Ti2RuAl intermetallic (#123) / PET-OMAD-S (machine-learned potential) / frequency of the lowest Γ-point optical mode (negative values denote imaginary frequencies): 171.0 cm⁻¹ / directionally averaged linear coefficient of thermal expansion (CTE) at 300 K: 11.57 ×10⁻⁶ K⁻¹ / mode-averaged Grüneisen parameter at T = 300 K: 2.020 / Cp (300 K): 92.56 J/(mol K) / absolute entropy at 298.15 K: 111.56 J/(mol K)
CuPt-ordered InGaAs2 / PBEsol / frequency of the lowest Γ-point optical mode (negative values denote imaginary frequencies): 46.10 cm⁻¹ / directionally averaged linear coefficient of thermal expansion (CTE) at 300 K: 6.251 ×10⁻⁶ K⁻¹ / linear thermal expansion coefficient perpendicular to the c axis at 300 K: 6.414 ×10⁻⁶ K⁻¹ / c-axis coefficient of thermal expansion (CTE) at 300 K: 5.925 ×10⁻⁶ K⁻¹ / mode-averaged Grüneisen parameter at T = 300 K: 0.737 / Cp (300 K): 94.68 J/(mol K)
SrHgSbH (#164), element: Sr / PBEsol, harmonic, at constant volume / vibrational heat capacity at 298 K from PBEsol harmonic phonon calculations: 83.2 J/(mol K)
lithium silver silicide (LiAg2Si) (#225) / PET-OMAD-S (machine-learned potential) / frequency of the lowest Γ-point optical mode (negative values denote imaginary frequencies): 99.02 cm⁻¹ / directionally averaged linear coefficient of thermal expansion (CTE) at 300 K: 22.67 ×10⁻⁶ K⁻¹ / mode-averaged Grüneisen parameter at T = 300 K: 2.319 / Cp (300 K): 95.76 J/(mol K) / absolute entropy at 298.15 K: 139.04 J/(mol K)
rhombohedral LaNiO3, double counting: following, kelvin: 600 / PBEsol+DMFT at 600 K, paramagnetic / PM-state E_gap (DMFT): 0.0 eV / DMFT mass renormalization: 2.9 / Sommerfeld parameter γ per f.u. in dynamical mean-field theory (DMFT): 11.8 mJ/(mol K²) / maximum persistent local moment μ_loc (one Cartesian component, paramagnetic DMFT): 0.6 μ_B / maximum DMFT instantaneous local moment √⟨m_z²⟩: 1.38 μ_B; vs experiment: LaNiO3 (R-3c): band gap 0 eV (a metal, no gap), Sommerfeld coefficient 11.7 mJ/(mol K²) (on a single crystal)
La4Ga3 intermetallic (#220) / a learned potential, quasi-harmonic to first order, at constant pressure, on a structure that the potential relaxed and DFT didn't / constant-pressure heat capacity at 300 K from a machine-learning potential: 173.6 J/(mol K)
sodium indium selenide (NaInSe2) (#166) / PBEsol / absolute entropy at 298.15 K: 159.40 J/(mol K)
Mg3Sb2 (P-3m1) / PET-OMAD-S (machine-learned potential) / absolute entropy at 298.15 K: 185.80 J/(mol K); vs experiment: standard entropy 136.7 J/(mol K) (298 K)
sodium niobium oxide (NaNbO2) (#194), element: Nb / r2SCAN+rVV10, harmonic / ω_upper/ω_lower of the lowest phonon gap (r2SCAN, 1 if none): 1.18 / zero-point energy (r2SCAN): 68.8 meV atom⁻¹ / S_vib(298 K, r2SCAN): 63.6 J/(mol K) / constant-volume heat capacity at 298 K (r2SCAN, harmonic approximation): 76.0 J/(mol K) / centroid of the Nb-projected phonon DOS calculated with r2SCAN: 284 cm⁻¹ / 1D u_rms(Nb) at 298 K (r2SCAN): 0.045 Å
pyrite-type iron ditelluride (FeTe2) / PBEsol / frequency of the lowest Γ-point optical mode (negative values denote imaginary frequencies): 101.5 cm⁻¹ / directionally averaged linear coefficient of thermal expansion (CTE) at 300 K: 9.267 ×10⁻⁶ K⁻¹ / mode-averaged Grüneisen parameter at T = 300 K: 1.615 / Cp (300 K): 71.43 J/(mol K) / absolute entropy at 298.15 K: 94.20 J/(mol K); vs experiment: FeTe2 (Pnnm): heat capacity 73.65 J/(mol K) (298.15 K, calorimetry), standard entropy 100 J/(mol K) (298.15 K, evaluated compilation)
zirconium titanium oxide (Zr3TiO8) (#21) / PBEsol / directionally averaged linear coefficient of thermal expansion (CTE) at 300 K: 1.254 ×10⁻⁶ K⁻¹ / mode-averaged Grüneisen parameter at T = 300 K: 0.292 / Cp (300 K): 228.8 J/(mol K) / absolute entropy at 298.15 K: 226.3 J/(mol K)
half-Heusler YPdBi (F-43m) / PET-OMAD-S (machine-learned potential) / frequency of the lowest Γ-point optical mode (negative values denote imaginary frequencies): 128.6 cm⁻¹ / directionally averaged linear coefficient of thermal expansion (CTE) at 300 K: 11.98 ×10⁻⁶ K⁻¹ / mode-averaged Grüneisen parameter at T = 300 K: 1.821 / Cp (300 K): 74.04 J/(mol K) / absolute entropy at 298.15 K: 122.76 J/(mol K)